Gd2Zn(SO4)2(TeO3)2 in P-1, at 300 K | r2SCAN | phonon frequency below which 50% of the heat is carried: 39 cm⁻¹
pyrochlore Y2Mn2O7 | r2SCAN+U | magnetisation μ_0M: 0.57 T [experiment: saturation moment per atom = 0.4818 μB (powder, 5 K, magnetization versus field)]
C9H15N5O3 in P-1, triclinic | HSE06 | calculated VBM–CBM gap: 3.0 eV
Hf2Bi in C2/m, monoclinic | r2SCAN | volume: 23 Å^3/atom
double perovskite Ba2InNbO6 | a fit to the RPA's screening (on r2SCAN's bands) | screening wave vector: 1.43 Å⁻¹
SnGe9 in Imm2, orthorhombic | SCAN (remark: doubtful: it includes the strain energy of another functional's geometry) | formation enthalpy: 0.0 eV per atom
SnIn2Se2Te2 in Imm2, orthorhombic | PBEsol | electronic density of states near the Fermi level (within about 0.2 eV): 0.335 states/eV per atom
magnesium substituted for gallium or indium at the interface between In0.25Ga0.75N and the GaN(0001) substrate, 2.85×10¹⁴ per cm² | r2SCAN | site energy when replacing gallium in the interior of In0.25Ga0.75N, with the main interface site taken as zero: -0.02 eV | site energy when replacing indium in the interior of In0.25Ga0.75N, with the main interface site taken as zero: -0.02 eV